Measured properties

## K2AgP (Cmcm, Z = 4, diffraction)
Measured results
unit cell volume: 450 Å³

## C3H4ON (P-1, Z = 4, 150 K, diffraction)
Measured results
unit cell volume: 317 Å³

## Y4CdIr (F-43m, 96 atoms per cell, Guinier powder X-ray diffraction)
Measured results
unit cell volume: 2520 Å³

## LaFeO3 (Pnma, Z = 4, 295 K, powder XRD)
Measured results
unit cell volume: 242 Å³

## Cd (hcp, P63/mmc, 2 atoms per cell, 298 K)
Measured results
unit cell volume: 43 Å³

## YCu5 (P6/mmm, 6 atoms per cell, diffraction)
Measured results
unit cell volume: 89 Å³

## ZnTe (zincblende, F-43m, 8 atoms per cell, 298 K)
Measured results
unit cell volume: 227 Å³

## LiZnP (MgAgAs type, F-43m, 12 atoms per cell)
Measured results
unit cell volume: 193 Å³